Calculated properties

Within PET-MAD-S 1.6 (machine-learned potential), BaMgAsH [P3m1] is found to have a volume per atom of 22.6 Å3/atom.
Within DFT-r2SCAN, triiron silicide (Fe3Si) [I4/mmm] is found to have a volume per atom of 11.6 Å3/atom. When Fe3Si (Fm-3m) is measured, the volume is 11.34 Å³/atom (diffraction).
Within r2SCAN+rVV10, vacancy-ordered double perovskite Rb2TiI6 is found to have a volume per atom of 39.8 Å3/atom.
Within DFT-r2SCAN, Mg2Mn(CN2)3 [P-3m1] is found to have a volume per atom of 11.0 Å3/atom.
Rb3K3Cd6AsP5 [P31m] was studied in DFT-r2SCAN, where its volume per atom equals 29.2 Å3/atom.
Ca4LaSe5 [I4/mmm] was studied in r2SCAN+rVV10, where its volume per atom equals 26.4 Å3/atom.
Within DFT-r2SCAN, Y3Mg3Cu2Zn [P-62m] is found to have a volume per atom of 21.8 Å3/atom.
Mg2Co5GeB2 [P4/mbm] was studied in DFT-r2SCAN, where its volume per atom equals 10.5 Å3/atom.